Simulation summary

Calculations on LiLaMo2O8 in I-4 with HSE06 hybrid DFT yield a calculated lowest direct bandgap of 5.00 eV and a calculated electronic band gap E$_{g}$ with SOC included of 4.98 eV.

With r2SCAN+SOC, we obtain for triclinic KC$_{4}$O$_{3}$SF$_{9}$ in P-1 a valence-band spin splitting of 0.00 meV, a valence-band linear Rashba/Dresselhaus spin-splitting coefficient of 0.00 eV Å, a spin-orbit-induced spin splitting in the conduction band of 0.00 meV and a spin-splitting coefficient α for conduction electrons of 0.00 eV Å.

With r2SCAN meta-GGA, we obtain for NbSiAs in P4/nmm a resistivity ρ$_{a}$ at T = 300 K of 37 uOhm cm and a resistivity parallel to c at 300 K of 52 uOhm cm. When it is measured, the resistivity is 410 μΩ cm (300 K).

Calculations on amorphous Cu-Co-Ta (36 at.% Co and 14 at.% Ta, balance Cu) with r2SCAN meta-GGA (remark: a learned potential made the glass) yield a density (d) of 10.542 g/cm^3, a mean coordination number (MCN) of 12.27, a mean bond distance of 2.584 angstrom and an energy of formation of 0.132 eV/atom.

Calculations on conduction electrons in orthorhombic NaCdSb in Pnma with r2SCAN+SOC (remark: The undoped crystal's own electrons and holes change the coefficient by 10 μV/K or more up to 10¹⁹ per cm³ at 600 K and up to 10¹⁹ at 900 K, and the second set's often at heavier doping and lower temperature too. Those values hang on the gap, and on giving electrons and holes the same relaxation time. r2SCAN usually makes a gap too narrow. HSE06 gives these bands a gap of 0.43 eV) yield a Seebeck coefficient at 300 K and a carrier concentration of 1e+18 cm⁻³ of -349 μV K⁻¹, a Seebeck coefficient at 300 K and a carrier concentration of 1e+19 cm⁻³ of -172 μV K⁻¹ and a Seebeck coefficient at 300 K and a carrier concentration of 1e+20 cm⁻³ of -51 μV K⁻¹.

Calculations on a randomly substituted solid solution of Ti$_{0.762}$Ge$_{0.238}$O$_{2}$ in P4$_{2}$/mnm with HSE06 hybrid DFT yield a calculated electronic band gap E$_{g}$ with SOC included of 3.40 eV.

With r2SCAN meta-GGA, we obtain for orthorhombic PdCrO$_{4}$ in Cmmm (for T = 600 K) a median mean free path Λ of thermal energy carriers of 20 nm, a median phonon group velocity (heat-carrying modes) of 4.1 km/s and a median phonon lifetime (heat-carrying modes) of 4.4 ps.

With MACE-MPA-0 (machine-learned potential), we obtain for rhombohedral Y$_{5}$C in R-3m (uniaxial strain ∥ [1-100]: -1.2%) a volume per atom of 27.6 Å³ per atom.